Computed values

r2SCAN+rVV10 gives CsRbAuSb [P2$_{1}$/m] a specific heat at constant volume at 298 K of 0.183 J/g·K. DFT-HSE06 predicts that KCoTe$_{2}$ [R3m] (on the lattice of KCoSe2) has a lowest optical-branch frequency at the BZ center (negative for an imaginary mode) of 140.2 1/cm. DFT-r2SCAN predicts that Al$_{2}$SiO$_{5}$ [P4$_{2}$/mnm] has a mean atomic volume of 13.6 A^3/atom. As measured, Al2SiO5 (P-1) has a volume of 9.17 Å³/atom (diffraction). DFT-HSE06 gives the Y$_{\mathrm{Hf}}$–Y$_{\mathrm{Hf}}$ pair in hafnium(IV) silicate [I4$_{1}$/amd] a binding energy of the complex (positive = bound) for (Y$_{\mathrm{Hf}}$–Y$_{\mathrm{Hf}}$)$^{0}$ formed from Y$_{\mathrm{Hf}}^{0}$ + Y$_{\mathrm{Hf}}^{0}$ of 0.34 eV, a binding energy of the complex (positive = bound) for (Y$_{\mathrm{Hf}}$–Y$_{\mathrm{Hf}}$)$^{-1}$ formed from Y$_{\mathrm{Hf}}^{-1}$ + Y$_{\mathrm{Hf}}^{0}$ of 0.13 eV and a binding energy of the complex (positive = bound) for (Y$_{\mathrm{Hf}}$–Y$_{\mathrm{Hf}}$)$^{-2}$ formed from Y$_{\mathrm{Hf}}^{-1}$ + Y$_{\mathrm{Hf}}^{-1}$ of -0.35 eV. DFT-PBEsol predicts that SnGeSi$_{2}$O$_{8}$ [Immm] has a static refractive index n(0) averaged over directions of 1.999. DFT-HSE06 gives Ca$_{4}$RuO$_{6}$ [R$\bar{3}$c] a net magnetic moment μ of 0.18 Bohr magnetons per atom. DFT-r2SCAN predicts that Li$_{2}$HfS$_{3}$ [C2/m] has a shear modulus G of 35 GPa and an E of 87 GPa. DFT-r2SCAN gives B1 Cl2 K1 O3 Zn2 [R32] (at 300 K) a C$_{V}$ per unit volume of 1.55 MJ/(m³ K).